First-principles data

Cd4TeSe3 (space group Pmm2); r²SCAN+rVV10; shear modulus: 14.2 GPa; Young's modulus: 39.0 GPa; Poisson ratio: 0.37; density: 5.66 g/cm³; hydrostatic bulk modulus: 50.6 GPa; universal anisotropy index: 1.2
KPbCuCl4 (space group P21/m); r²SCAN+rVV10; formation energy: -1.4 eV/atom
PrZrCl7 (space group P-1); r²SCAN+rVV10; formation energy: -2.4 eV/atom
TaRh6In5 (space group Cmmm); r2SCAN meta-GGA; shear modulus: 69 GPa; Young's modulus: 184 GPa
Ca2Pt3Si (space group R-3m); r2SCAN meta-GGA; permittivity at 633 nm (ε1): -8.8; permittivity at 633 nm (ε2): 16
Hf3Ni3Ge2Si (space group P-62m); BEEF-vdW; formation energy: -0.7 eV/atom
K3CrF6 (space group Fm-3m); r²SCAN+U (remark: elastically unstable); elastic constant (C11): 105 GPa; elastic constant (C12): 12.1 GPa; elastic constant (C44): -4.2 GPa
HgZn3Se3Te (space group Imm2); AK13; calculated smallest direct gap: 1.092 eV
Rb2FeTe2 (space group Ibam); r²SCAN+rVV10 shifted to the HSE06 gap; calculated onset above band gap: 0.02 eV; onset of direct absorption at 10 per μm: 2.29 eV; direct absorption at 589 nm: 0.00 per μm; efficiency of an ideal solar cell 0.5 μm thick by direct absorption: 15.2 %
NiV(PO4)2 (space group P21/m), evaluated at temperature T = 600 K; r²SCAN+U; lattice thermal conductivity within one 100 nm grain (a): 4.1 W/(m K); lattice thermal conductivity within one 100 nm grain (b): 3.5 W/(m K); lattice thermal conductivity within one 100 nm grain (c): 3.5 W/(m K)
C11H11NO5 (space group P-1); r²SCAN+rVV10; formation energy: -0.2 eV/atom
RbAuBr2Cl (space group I4/mmm); r²SCAN+rVV10; quadrupole coupling size (Br): 408 MHz; highest NQR line (Br): 204 MHz; field gradient Vzz (Cl): 19.6 ×10²¹ V/m²; field gradient's asymmetry (Cl): 0.00; quadrupole coupling size (Cl): 38.8 MHz; highest NQR line (Cl): 19.4 MHz
MgCd4Te5 (space group R3m), +2.25% uniaxial strain along [1-100], other dimensions held; r2SCAN meta-GGA; energy relative to the unstrained cell: 3.407 meV/atom; uniaxial stress, positive in tension: 1.365 GPa
amorphous Ta2O5–Nb2O5 (76 mol% Ta2O5, 24 mol% Nb2O5); r²SCAN+rVV10 (remark: a learned potential made the glass); density: 6.640 g/cm³; Young's modulus: 91.060 GPa; mean coordination of the cations: 5.619; mean bond length: 1.954 Å; formation energy: -2.985 eV/atom
NiAs-type AlP (space group P63/mmc); r2SCAN meta-GGA; field gradient Vzz (Al): 0.05 ×10²¹ V/m²; field gradient's asymmetry (Al): 0.00; quadrupole coupling size (Al): 0.170 MHz; highest NQR line (Al): 0.051 MHz; field gradient Vzz (P): 0.49 ×10²¹ V/m²; field gradient's asymmetry (P): 0.00
(001) tetragonal Heusler Rh2FeSb surface, half a layer of FeSb termination above 2 Rh; r2SCAN meta-GGA; tensile surface stress averaged over directions: -0.6 N/m
C16H28CuN2O2 (space group C2/c); rVV10; formation energy: -0.2 eV/atom
VTiTaO6 (space group P42nm); r2SCAN meta-GGA; largest spin moment on one atom: 1.769 μB
Sr2Au2PAs (space group P-6m2), neutral Li interstitial, 24-atom cell, from the pure elements; vdW-DF3-opt2; formation energy: 1.3 eV
paramontroseite VO2, +2% axial strain along [001] at fixed cross-section; HSE06 hybrid DFT (remark: doubtful); calculated band gap: 0.9 eV [measured: unstrained VO2 (monoclinic M1, P21/c): band gap 0.6 eV]
AgCdGaTe3 (space group Cm); r²SCAN+rVV10; electrons per atom (filled shells, Ag 4d): 9.9; band centre from the valence band top (filled shells, Ag 4d): -4.06 eV; electrons per atom (filled shells, Cd 4d): 10; band centre from the valence band top (filled shells, Cd 4d): -8.96 eV; electrons per atom (filled shells, Ga 4s): 1.2; band centre from the valence band top (filled shells, Ga 4s): -7.54 eV
Sr2CaBi2 (space group P-3m1), positive charge carriers (holes); HSE06 + SOC; Seebeck coefficient at 900 K (doping 1e+18 per cm³): -27 μV/K; Seebeck coefficient at 900 K (doping 1e+19 per cm³): 282 μV/K; Seebeck coefficient at 900 K (doping 1e+20 per cm³): 178 μV/K; Seebeck coefficient at 900 K (doping 1e+21 per cm³): 56 μV/K
Ca4Sb2O(001) (I4/mmm) with a Sn(100) (I41/amd) overlayer; r²SCAN+rVV10; shortest distance across: 3.11 Å; interface dipole: 0.707 eV
Cu2InSnS4 (space group I-42m); r2SCAN meta-GGA; daylight through a 10 nm film: 71 %; width of hyperbolic range: 0.17 eV; mean interband ε2 from 800 to 2500 nm: 2.7
Bi3Te4O10Cl5 (space group C2/m); r²SCAN+rVV10; bulk modulus: 50 GPa
Cd4S3Te (space group P-4m2), neutral Te monovacancy (V_{Te}), 32-atom supercell, elemental reference states; DFT (PBEsol); formation energy: 2.4 eV
P63/mmc Ti2AlC(0001) on R-3m Bi2Se3(0001); r²SCAN+rVV10; shortest distance across: 2.50 Å; interface dipole: -0.28 eV
R-3m BaNiF6(11-20) on F-43m AlSb(100); r²SCAN+rVV10; work of separation: 3.11 J/m²; shortest distance across: 1.67 Å; interface dipole: 2.02 eV
Ni7GaBi2As2 (space group I4/mmm); r2SCAN meta-GGA; reflectance (450 nm): 59 %; reflectance (550 nm): 64 %; reflectance (633 nm): 65 %; reflectance (650 nm): 65 %
Ca3IrO6 (space group P21/c); r2SCAN meta-GGA; bulk modulus: 130 GPa
SrBi6V4O20 (space group P-1); r2SCAN meta-GGA; nearest neighbours (V–O): 1.70 Å; nearest neighbours (Bi–O): 2.13 Å; nearest neighbours (Sr–O): 2.52 Å
Sb3Te2S (space group P-3m1); r²SCAN+rVV10; formation energy: -0.2 eV/atom